DFT results

Calculations on MnSc3Se6 in R3 with r2SCAN yield a volume of 24 Å³ per atom.

Calculations on Zn4BeS5 in I-4m2 with r2SCAN yield a volume of 18 Å³ per atom.

With r2SCAN, we obtain for a random alloy of Fe0.5Mn0.5Pt in P4/mmm (remark: One of its two starts of the spins gave no result, and may have been far lower, so its energies are only upper limits) a volume of 14 Å³ per atom.

Calculations on NiAs-type PtPb with PET-MAD (a learned potential that was trained on r2SCAN), at its own relaxed structure and not DFT's yield a volume of 22 Å³ per atom. In the lab, it shows a volume of 21.49 Å³/atom (diffraction).

With r2SCAN+U, we obtain for Br4 I2 Np1 Rb2 in No. 139 a volume of 41 Å³ per atom.

Calculations on At1 Ba1 H1 O1 in No. 12 with r2SCAN+D3(BJ) yield a volume of 28 Å³ per atom.

With SOGGA, we obtain for Au2Cu3In in P-6m2 a volume of 15 Å³ per atom.

With PET-OMat-S (machine-learned potential), we obtain for Ag1 Bi1 Ni3 Sn2 in No. 8 a volume of 18 Å³ per atom.

Calculations on Ag2 Au1 In2 Sb1 in No. 166 with optPBE-vdW yield a volume of 25 Å³ per atom.

Calculations on Br1 Cu4 Ge2 H1 I4 in No. 164 with HSE06+D3 yield a volume of 24 Å³ per atom.

Calculations on bismuth tribromide in No. 12 (-0.5% isotropic strain within the (001) plane) with r2SCAN+rVV10 yield a volume of 35 Å³ per atom. In experiments on unstrained BiBr3 (C2/m), the volume is 36.37 Å³/atom (diffraction).

Calculations on Ga1 In1 N2 in No. 160 with r2SCAN yield a volume of 14 Å³ per atom.

With PBEsol, we obtain for Be2ZnCdSTe3 in C2 a volume of 24 Å³ per atom.

Calculations on F6 In1 Ta1 in No. 225 with r2SCAN yield a volume of 26 Å³ per atom.

Calculations on Al1 Lu3 O6 in No. 36 with r2SCAN yield a volume of 12 Å³ per atom.

With r2SCAN, we obtain for Ag2 Au1 Mg2 Sc2 Tl1 in No. 115 a volume of 20 Å³ per atom.

With PET-MAD-S 1.6+D3(BJ) (machine-learned potential), we obtain for beta-beryllia (+3% isotropic strain within the (100) plane) a volume of 7 Å³ per atom. Measurements on unstrained BeO (P42/mnm) find a volume of 6.97 Å³/atom (diffraction).

Calculations on In2 La1 Mg3 in No. 12 with r2SCAN yield a volume of 26 Å³ per atom.

Calculations on Mn1 U1 in No. 227 with PBEsol yield a volume of 15 Å³ per atom.

Calculations on lithium arsenide in No. 194 with PBEsol+D3 yield a volume of 15 Å³ per atom. In experiments on it, the volume is 16.27 Å³/atom (diffraction).

With r2SCAN, we obtain for As1 La1 Pd1 in No. 194 a volume of 22 Å³ per atom.

With revPBE, we obtain for sinoite (disilicon dinitride oxide) a volume of 12 Å³ per atom. As measured, it has a volume of 11.81 Å³/atom (diffraction).

With r2SCAN, we obtain for beta-gallium(III) oxide in No. 12 a volume of 10 Å³ per atom. Experiment gives it a volume of 10.44 Å³/atom (273 K, diffraction).

With r2SCAN+rVV10, we obtain for Ca1 Cl5 In1 Pb1 in No. 15 a volume of 32 Å³ per atom.